Computed values

Compound & Symmetry & Case & Functional & Remark & Magnetic moment [μB/atom] & experimental value \\
\hline
Ca2ThTe4 & Cmmm & - & r2SCAN+rVV10 & - & 0.00 & - \\
MnIrGe & P-62m & - & r²SCAN & - & 0.00 & - \\
V$_3$Mn & Cmcm & - & r²SCAN & - & 0.00 & - \\
Ti4Rh3Pd & Pmma & - & r²SCAN & - & 0.00 & - \\
Rb$_2$MnHgCl$_6$ & Fm-3m & (100) surface, t$_{film}$ = 10.8 Å & HISS & not the ground state & 0.50 & - \\
Ca$_2$TiWO$_6$ & P-1 & - & r2SCAN+U & - & 0.00 & - \\
Sr2LaAlGe2O9 & Cmcm & - & r²SCAN & - & 0.00 & - \\
PrFe4P12 & Im-3 & - & r2SCAN+D3 & 4f moments left out & 0.00 & - \\
BaCrF$_7$ & P2$_1$/c & - & r²SCAN & the magnetic order is undecided & 0.00 & - \\
K$_2$Ac$_2$IrO$_7$ & R-3c & - & r²SCAN & - & 0.00 & - \\
Co3Si & Pm-3m & - & HSE12s & - & 1.24 & - \\
Ba$_2$CuMgSb$_2$F$_{14}$ & P-1 & - & r2SCAN+U & - & 0.05 & - \\
Cr$_3$TiTe$_8$ & R-3m & - & r2SCAN+rVV10 & - & 0.64 & - \\
Hf$_2$VS$_6$ & R-3 & - & HISS & doubtful: the run may have ended in a false, metastable or unconverged electronic or spin state & 0.14 & - \\
EuCd$_2$P$_2$ & P-3m1 & - & AM05 & - & 1.40 & saturation moment per atom 1.38 μB (trigonal CaAl2Si2-type, 1.8 K, magnetometry) \\
MnNi$_2$ & C2/m & +1.5% [010] uniaxial strain & N12 & - & 0.00 & - \\
Na$_2$AlSi$_3$ON$_5$ & P2$_1$ & - & r²SCAN & - & 0.00 & - \\
HgInUCl$_6$ & P-31c & - & r2SCAN+rVV10 & - & 0.00 & - \\
EuBr2F & P63/mmc & - & r2SCAN+rVV10 & - & 1.50 & - \\
Cu$_2$V$_2$O$_7$ (copper(II) pyrovanadate) & Fdd2 & - & r2SCAN+U & - & 0.00 & - \\
γ-manganese(III) oxyhydroxide & - & - & r2SCAN+U & - & 0.00 & - \\
Ti$_2$SbTe & P-6m2 & - & r2SCAN+rVV10 & the magnetic order is undecided & 0.00 & - \\
CoNi & R-3m & - & r²SCAN & - & 1.26 & CoNi (Fm-3m): saturation moment per atom 1.2 μB (extrapolated to 0 K and infinite field, magnetic induction) \\
CuMgV$_2$O$_7$ & Cc & - & r2SCAN+U & - & 0.00 & - \\
Ni$_2$Te$_3$O$_8$ & C2/c & - & r2SCAN+U & - & 0.00 & - \\
Ti$_2$Co & I4/mmm & (001) surface, t$_{film}$ = 9.5 Å & BLYP & - & 0.00 & - \\
GaSiAsSe & R3m & - & vdW-DF3-opt2 & - & 0.00 & - \\
GdAuAl4Ge2 & R-3m & - & HSE & - & 0.89 & - \\
ZrMn$_2$As$_2$ & I4/mmm & - & GGA-PBEsol & - & 0.82 & - \\
Na$_3$Cu$_3$O$_4$ & P-1 & - & r2SCAN+U & - & 0.00 & - \\
Li$_7$Nb$_9$O$_{18}$ & Cm & - & r²SCAN & - & 0.00 & - \\
CrTaF$_6$ & Fm-3m & - & r2SCAN+U & - & 0.00 & - \\